{"formula": "FeTeO3F", "sg": "#14", "xc": "r2SCAN meta-GGA", "remark": "not the ground state", "lattice constant a [Å]": 5.127, "lattice constant b [Å]": 5.062, "lattice constant c [Å]": 12.85, "measured": "a = 5.067, b = 5.055 Å (single crystal, single-crystal X-ray diffraction, on the paper's own axes)"}
{"formula": "Tl2LaNaI6", "sg": "#146", "case": "Li_Na, 1 in every 4 substituted", "xc": "r2SCAN meta-GGA", "lattice constant a [Å]": 8.509, "lattice constant c [Å]": 21.58, "mean distance from the doped site to its 6 nearest neighbours [Å]": 3.109, "change in volume per atom [%]": -1.494}
{"formula": "monoclinic zirconium dioxide", "sg": "#14", "xc": "r2SCAN0", "lattice constant a [Å]": 5.132, "lattice constant b [Å]": 5.195, "lattice constant c [Å]": 5.300, "cell angle β [degrees]": 99.33, "measured": "a = 5.147, b = 5.205, c = 5.319 Å (powder XRD, on the paper's own axes)"}
{"formula": "BaHBrCl", "sg": "Pm", "case": "-1% biaxial strain in the (001) plane", "xc": "r2SCAN meta-GGA", "lattice constant a [Å]": 5.276, "lattice constant b [Å]": 5.325, "lattice constant c [Å]": 7.658, "density [g/cm³]": 3.916, "mean distance to the nearest neighbour [Å]": 2.501, "shortest distance from Ba to its first shell of neighbours [Å]": 3.239}
{"formula": "Nb2C", "sg": "Pnma", "xc": "revPBE+D3", "lattice constant a [Å]": 10.813, "lattice constant b [Å]": 3.054, "lattice constant c [Å]": 4.911}
{"formula": "Cu2SiSe3", "sg": "#9", "xc": "HSE06 hybrid DFT", "lattice constant a [Å]": 6.705, "lattice constant b [Å]": 11.84, "lattice constant c [Å]": 6.672, "density [g/cm³]": 5.167, "mean distance to the nearest neighbour [Å]": 2.317, "β of the conventional cell [°]": 107.9, "measured": "a = 6.669, b = 11.797, c = 6.633 Å (single crystal, single-crystal X-ray diffraction, on the paper's own axes), density = 5.237 g/cm³ (β, monoclinic, X-ray density)"}
{"formula": "CaV4O10", "sg": "Pmm2", "case": "no spin", "xc": "r2SCAN meta-GGA", "lattice constant a [Å]": 3.611, "lattice constant b [Å]": 11.30, "lattice constant c [Å]": 4.633, "density [g/cm³]": 3.548, "mean distance to the nearest neighbour [Å]": 1.776}
{"formula": "zinc silicate-V", "case": "-3% (001) biaxial strain", "xc": "HSE06 hybrid DFT", "lattice constant a [Å]": 5.580, "lattice constant b [Å]": 11.18, "lattice constant c [Å]": 8.796, "density [g/cm³]": 5.396, "mean distance to the nearest neighbour [Å]": 1.770, "shortest distance from Si to its first shell of neighbours [Å]": 1.625, "measured": "Zn2SiO4 (Imma): a = 5.74, b = 11.507, c = 8.396 Å (diffraction, on the paper's own axes); unstrained Zn2SiO4 (beta (modified spinel), Imma): density = 5.34 g/cm³"}
{"formula": "C5H5BO4", "sg": "#14", "case": "-1.2% (001) biaxial strain", "xc": "r2SCAN+D3(BJ)", "lattice constant a [Å]": 3.568, "lattice constant b [Å]": 14.01, "lattice constant c [Å]": 11.29, "density [g/cm³]": 1.659, "mean distance to the nearest neighbour [Å]": 1.142, "shortest distance from B to its first shell of neighbours [Å]": 1.353, "measured": "C5H5BO4 (P21/c): a = 3.66, b = 14.252, c = 11.447 Å (100 K, on the paper's own axes)"}
{"formula": "In6TiHfSc4", "sg": "#139", "xc": "r2SCAN meta-GGA", "lattice constant a [Å]": 4.431, "lattice constant c [Å]": 26.37, "density [g/cm³]": 7.024, "mean distance to the nearest neighbour [Å]": 3.105}
{"formula": "Ni2Ce3O6", "sg": "#139", "xc": "GGA-PBEsol", "lattice constant a [Å]": 3.857, "lattice constant c [Å]": 18.26, "density [g/cm³]": 7.746, "mean distance to the nearest neighbour [Å]": 2.121}
{"formula": "TiNi7", "sg": "P-6m2", "xc": "r2SCAN meta-GGA", "lattice constant a [Å]": 4.995, "lattice constant c [Å]": 4.060, "density [g/cm³]": 8.684, "mean distance to the nearest neighbour [Å]": 2.459}
{"formula": "Ge5S2Se2Te", "sg": "#160", "xc": "r2SCAN meta-GGA", "lattice constant a [Å]": 3.910, "lattice constant c [Å]": 53.41, "density [g/cm³]": 5.021, "mean distance to the nearest neighbour [Å]": 2.617}
{"formula": "Ca4SeTe3", "sg": "Cmmm", "xc": "r2SCAN meta-GGA", "lattice constant a [Å]": 8.878, "lattice constant b [Å]": 12.54, "lattice constant c [Å]": 4.434, "density [g/cm³]": 4.184, "mean distance to the nearest neighbour [Å]": 3.101, "shortest distance from Te to its first shell of neighbours [Å]": 3.138}
{"formula": "ordered SiS0.5Se1.5", "sg": "#8", "xc": "HSE06+D3", "lattice constant a [Å]": 11.92, "lattice constant b [Å]": 5.768, "lattice constant c [Å]": 5.797, "density [g/cm³]": 3.090, "mean distance to the nearest neighbour [Å]": 2.203}
{"formula": "ReB4 (rhenium tetraboride)", "sg": "#194", "xc": "BLYP", "lattice constant a [Å]": 2.975, "lattice constant c [Å]": 10.862, "measured": "a = 2.93, c = 10.815 Å (hexagonal, puckered boron layers linked by B2 dumbbells, 300 K, synchrotron powder XRD)"}
{"formula": "Ni3AuInBi", "sg": "P3m1", "xc": "r2SCAN meta-GGA", "lattice constant a [Å]": 4.444, "lattice constant c [Å]": 5.462}
{"formula": "rutile manganese(II) fluoride", "sg": "#136", "xc": "r2SCAN0", "lattice constant a [Å]": 4.854, "lattice constant c [Å]": 3.291, "measured": "a = 4.873, c = 3.31 Å (rutile)"}
{"formula": "rhombohedral germanium telluride", "xc": "r2SCAN meta-GGA", "lattice constant a [Å]": 4.188, "lattice constant c [Å]": 11.03, "measured": "a = 4.156, c = 10.663 Å (rhombohedral)"}
{"formula": "GaAgSc", "sg": "#71", "xc": "r2SCAN meta-GGA", "lattice constant a [Å]": 4.461, "lattice constant b [Å]": 6.400, "lattice constant c [Å]": 7.745, "density [g/cm³]": 6.684, "mean distance to the nearest neighbour [Å]": 2.692, "shortest distance between two atoms [Å]": 2.511}
{"formula": "AgAu2PdBa6", "sg": "#146", "xc": "GGA-PBEsol", "lattice constant a [Å]": 7.983, "lattice constant c [Å]": 21.58}
{"formula": "Bi4GeTe7", "sg": "#164", "xc": "optB88-vdW", "lattice constant a [Å]": 4.418, "lattice constant c [Å]": 24.320, "measured": "a = 4.352 Å (hexagonal)"}
{"formula": "Mg2TiO4", "sg": "P4122", "case": "Ga substituting for Mg (6-fold site), 1 in 8", "xc": "r2SCAN meta-GGA", "lattice constant a [Å]": 5.973, "lattice constant c [Å]": 8.403, "mean distance from the doped site to its 6 nearest neighbours [Å]": 2.011, "change in volume per atom [%]": 0.097}
{"formula": "GeS2 (germanium disulfide)", "sg": "#137", "case": "uniaxially strained by +3% along [001]", "xc": "HSE06+D3", "lattice constant a [Å]": 3.468, "lattice constant c [Å]": 11.80, "density [g/cm³]": 3.200, "mean distance to the nearest neighbour [Å]": 2.229, "shortest distance from S to its first shell of neighbours [Å]": 2.229, "longest distance from S to its first shell of neighbours [Å]": 2.229, "measured": "unstrained GeS2 (P42/nmc): a = 3.469, c = 10.975 Å (powder, Rietveld refinement); unstrained GeS2 (orthorhombic, Fdd2): density = 2.94 g/cm³ (single crystal)"}